| crystal | space group | case | theory | result | expt. |
|---|---|---|---|---|---|
| tetragonal LiCu₂TaTe₄ | No. 111 | carriers: holes, per-atom: 0.1 | DFT-r2SCAN | r2SCAN Tc for p-type doping of 0.1 holes per atom 2.0 K; r2SCAN superconducting transition temperature from anisotropic theory with 0.1 holes per atom 1.9 K; r2SCAN λep at a hole doping of 0.1 h⁺/atom 0.67; logarithmic average phonon frequency ω_log at 0.1 holes per atom in r2SCAN 6.4 meV | - |
| wilhelmkleinite (ZnFe₂(AsO₄)₂(OH)₂) | - | - | r²SCAN+U | formation energy per atom -1.52 eV/atom | - |
| Zn3(VO)2(PO4)4 | Fmm2 | - | DFT-r2SCAN | formation energy per atom -2.24 eV/atom | - |
| LiTl₂TiCl₆ | - | film with its surfaces parallel to the (101̄0) planes, film thickness ~12 Å, plane indexed on the ordered lattice, Br replacing the outermost Cl atoms | DFT-HSE06 | magnetic moment 0.10 μ_B/atom | - |
| monoclinic InSnBi | No. 8 | - | DFT-PBEsol | electronic density of states near the Fermi level (within about 0.2 eV) 0.509 states/eV per atom; average vF 8.267 10⁵ m/s | - |
| cubic Cu₄MnSe₄ | No. 215 | temperature: 300 | DFT-r2SCAN | relative weight of four-phonon processes in the scattering of heat-conducting phonons at 300 K (r2SCAN Boltzmann transport) 14.6 %; Λ50 at 300 K (phonon BTE, r2SCAN) 107.6 nm | - |
| hexagonal BaNiCuSi | No. 186 | - | DFT-r2SCAN | formation energy per atom -0.37 eV/atom | - |
| monoclinic HfSnSi₂O₇ | No. 5 | Al_Si center, Δμ at the growth limit of lowest defect ΔHf | r²SCAN with HSE06 band edges | formation energy (charge +1, Fermi level at VBM) -0.67 eV; formation energy (charge -1, Fermi level at VBM) 1.62 eV | - |
| cubic YZrLi₂ | No. 225 | - | DFT-HSE06 | K0 44 GPa | - |
| gamma-MnO(OH) | P21/c | - | r²SCAN+U | formation energy per atom -1.69 eV/atom | formation enthalpy -577 kJ/mol (monoclinic, 298 K) |
| orthorhombic Ba₂FeAs₂ | No. 72 | - | r²SCAN+rVV10 | Ba-site Vzz -4.70 ×10²¹ V/m²; EFG asymmetry (Ba) 0.00; Ba quadrupolar coupling constant CQ (absolute value) 26.8 MHz; highest nuclear quadrupole resonance frequency of barium 13.4 MHz; Fe-site Vzz 1.30 ×10²¹ V/m²; EFG asymmetry (Fe) 0.23 | - |
| hexagonal MgGeS₂ | No. 186 | - | SCAN+rVV10 | formation energy per atom -0.85 eV/atom | - |
| CoNiPd2 | P-6m2 | - | DFT-r2SCAN | calculated density 10.44 g cm⁻³; energy above the lowest-energy combination of other phases 117 meV atom⁻¹; cohesive energy Ec 4.30 eV/atom | - |
| Mg2ZnO3 | P-6m2 | - | SCAN+rVV10 | formation energy per atom -2.57 eV/atom | - |
| antiperovskite La₃PbC | - | - | r²SCAN, harmonic | lowest zone-centre optical mode frequency calculated with r2SCAN (negative if imaginary) 65 1/cm; r2SCAN wavenumber of the highest optical mode at Γ excluding the non-analytical term 222 1/cm; minimum r2SCAN phonon frequency at cell-doubling zone-boundary points (negative if imaginary) 28 1/cm; r2SCAN most negative phonon frequency (0 if no imaginary modes) 0 1/cm; maximum phonon frequency (r2SCAN) 392 1/cm; r²SCAN mean phonon frequency 121 1/cm | - |
| tetragonal Fe₂MnAl | No. 123 | - | DFT-r2SCAN | magnetization 0.86 T; P(EF) -18 % | Fe2MnAl (Fm-3m): saturation moment per atom 0.3425 μB (2 K, spontaneous magnetization) |